crystal & symmetry & case & functional & remark & result & experimental value \\
\hline
AlIn2N4Y & P-42m, #111 & - & r2SCAN meta-GGA & - & minimum optical phonon frequency ω_min at the Γ point (imaginary modes negative) 123.3 cm^-1; average electronic part of the relative permittivity 6.314; orientationally averaged refractive index in the long-wavelength limit 2.513 & - \\
Ir3Ru & I4/mmm, #139 & - & r2SCAN meta-GGA & - & spin polarization P of the electric current (P < 0 for minority spin) 0.00 %; ωp,min over all directions 9.71 eV; maximum plasma frequency over all directions 9.91 eV; ρ × λ 4.2 10⁻¹⁶ Ω m²; product of bulk resistivity and mean free path along the most favourable axis 4.1 10⁻¹⁶ Ω m²; resistivity–mean free path product along the least favorable axis 4.4 10⁻¹⁶ Ω m² & - \\
F4NaSc & P4/mmm, #123 & - & DFT (PBEsol) & doubtful & direction-averaged hole mass mh (harmonic mean) 2.202 m_e & - \\
ordered Ga0.2Al0.8As & I-4m2, #119 & - & PET-OMAD-S (machine-learned potential) & - & elastic-constant Debye temperature TD 352.5 K & - \\
Ca5Pd2Si & I4/mcm & - & r2SCAN meta-GGA & metallic, and in good metals electrons carry most of the heat & Pugh's ductility index (B/G) 2.06; longitudinal sound velocity 4.48 km/s; shear-wave speed cs 2.43 km/s; average sound velocity 2.71 km/s; characteristic Debye temperature Θ 271 K; lower limit of lattice thermal conductivity 0.59 W/mK & - \\
Ba2CuPt6Si & R-3m, #166 & - & r2SCAN meta-GGA & - & average volume per atom 21 Å³/atom & - \\
(11-20)-oriented ordered Mg0.5Hg0.5O surface & R-3m, #166 & MgHgO2 termination above MgHgO2 & r2SCAN meta-GGA & - & E_surf 0.7 J m-2 & - \\
NbO4Ti & C2/m, #12 & - & r2SCAN+U & - & shear modulus of elasticity 52.7 GPa; elastic modulus (E) 143 GPa; Poisson's coefficient ν 0.36; crystal density 4.31 g/cm^3; bulk modulus 164 GPa; AU 1.3 & - \\
Na2InNpCl8 & P-1 & - & r2SCAN+rVV10 & - & hole mass 5° off [110] 15 m_e & - \\
Gd2O5Zr & Cmcm, #63 & temperature: 300 K & r2SCAN meta-GGA & - & a-axis lattice thermal conductivity of a single 100 nm grain 6.5 W/mK; lattice thermal conductivity along the b axis within a single 100 nm grain 3.8 W/mK; κL ∥ c (within one 100 nm grain) 6.0 W/mK & - \\
Pd2AlGe & P21/c & - & PET-MAD-S 1.6 (machine-learned potential) & - & bulk modulus 120 GPa & - \\
amorphous Ga15Sn12.4In10.1O62.5 & - & - & r2SCAN+rVV10 & a learned potential made the glass & minimum thermal conductivity κ_min at 300 K from the Cahill model 0.99 W/mK; high-temperature amorphous limit of thermal conductivity (Cahill–Pohl) 1.1 W/mK; longitudinal sound velocity vl 5.36 km/s; shear wave speed 2.77 km/s & - \\
Al2Hf6Ni & P-62m, #189 & - & r2SCAN meta-GGA & - & imaginary dielectric function ε2 (interband only) at 0.5 eV 45; imaginary dielectric function ε2 (interband only) at 0.75 eV 32; imaginary dielectric function ε2 (interband only) at 1 eV 21; imaginary dielectric function ε2 (interband only) at 1.25 eV 19; imaginary dielectric function ε2 (interband only) at 1.5 eV 18; imaginary dielectric function ε2 (interband only) at 2 eV 21 & - \\
Ca0.5Ba0.5Al4 & I4/mmm, #139 & randomly mixed alloy & r2SCAN meta-GGA & - & average volume per atom 22 Å³/atom & - \\
GdPtRh & Imma, #74 & - & r2SCAN meta-GGA & - & volume-normalized absorption cross section of a small nanosphere in water (400–700 nm) 13 μm²/μm³; volume-normalized absorption cross section of a small nanosphere in water (700–1350 nm) 3.6 μm²/μm³ & - \\
beryllium selenide & P-3m1, #164 & - & r2SCAN and r2SCAN+rVV10 & - & frequency of the highest polar LO mode 570 cm^-1 & - \\
Ag2Ba8Ni & C2/m, #12 & - & r2SCAN+rVV10 & - & average volume per atom 49 Å³/atom & - \\
Cu2Te4W & I-42m, #121 & - & r2SCAN + spin-orbit coupling & The undoped crystal's own electrons and holes change the coefficient by 10 μV/K or more up to 10¹⁸ per cm³ at 600 K and up to 10¹⁹ at 900 K, and the second set's often at heavier doping and lower temperature too. Those values hang on the gap, and on giving electrons and holes the same relaxation time. r2SCAN usually makes a gap too narrow. HSE06 gives these bands a gap of 0.95 eV & electrical conductivity per relaxation time σ/τ of the undoped material at 300 K 8.1e-06 ×10¹⁸ per Ω m s; electrical conductivity per relaxation time σ/τ of the undoped material at 600 K 0.014 ×10¹⁸ per Ω m s; electrical conductivity per relaxation time σ/τ of the undoped material at 900 K 0.22 ×10¹⁸ per Ω m s & - \\
As3Ba2Pd2Pt2 & I-4m2, #119 & - & HSE06 hybrid DFT & - & average volume per atom 22 Å³/atom & - \\
LiScRhSb & F-43m & - & PET-MAD-S 1.6 (machine-learned potential) & - & minimum optical phonon frequency ω_min at the Γ point (imaginary modes negative) 132.7 cm^-1 & - \\
CrRbSe4Sn & Pm, #6 & point defect Bi_Sn, substitution level 1/4 & r2SCAN+rVV10 & - & cell spin magnetic moment 11 Bohr magnetons; highest spin magnetic moment among all atomic sites 2.991 Bohr magnetons & - \\
ordered Ga0.25Al0.75N & P-4m2, #115 & neutral point defect V_Al (site 2 of 2), pure-element reservoirs, 32-atom supercell & PET-OMat-S (machine-learned potential) & - & defect formation enthalpy ΔHf 8.2 eV & - \\
Ag2I4Te & I4/m, #87 & (100)-plane biaxial strain: -1.6% & GFN1-xTB (tight binding) & without LO-TO splitting & highest-frequency Γ mode without LO–TO splitting 170 cm^-1 & - \\
BaCuF7Fe & C2, #5 & - & r2SCAN+U & - & total magnetic moment per atom 0.0 μ_B/atom & - \\
CaNb2O6 & Pnma & - & r2SCAN meta-GGA & - & ΔHf -3.1 eV atom⁻¹ & CaNb2O6 (Pbcn): formation enthalpy = -2664 kJ/mol, or -3.068 eV/atom (powder, 298.15 K) \\
CoGa2Pt & P4/mmm, #123 & - & r2SCAN + spin-orbit coupling & - & orbital magnetic moment of cobalt with spins along the a axis 0.045 Bohr magnetons; orbital magnetic moment of platinum with spins along the a axis 0.011 Bohr magnetons & - \\
B2Ti2W & P4/mbm, #127 & - & PET-MAD-S 1.6 (machine-learned potential) & - & minimum optical phonon frequency ω_min at the Γ point (imaginary modes negative) 141.2 cm^-1 & - \\
CuInSTe & Cc, #9 & - & HSE06 hybrid DFT & - & calculated energy gap 1.1 eV & - \\
PaS6Tl3V2 & C2/m, #12 & - & HSE06 hybrid DFT & - & calculated energy gap 1.1 eV & - \\
P21/m PbTi3O7(100) on P21/c Sr2B2O5(001) & - & - & r2SCAN+rVV10 & - & work of interfacial separation 1.31 J m-2; smallest cross-interface atomic separation 2.04 Å; interfacial dipole 0.53 eV & - \\
Al3Bi3In3P2Sb & Pmm2, #25 & - & r2SCAN meta-GGA & - & calculated energy gap 0.0 eV & - \\
(100)-oriented ordered In0.4Al0.6Sb surface & I-4m2, #119 & film thickness 8.9 Å & HISS & - & calculated direct gap Eg,dir 1.736 eV & - \\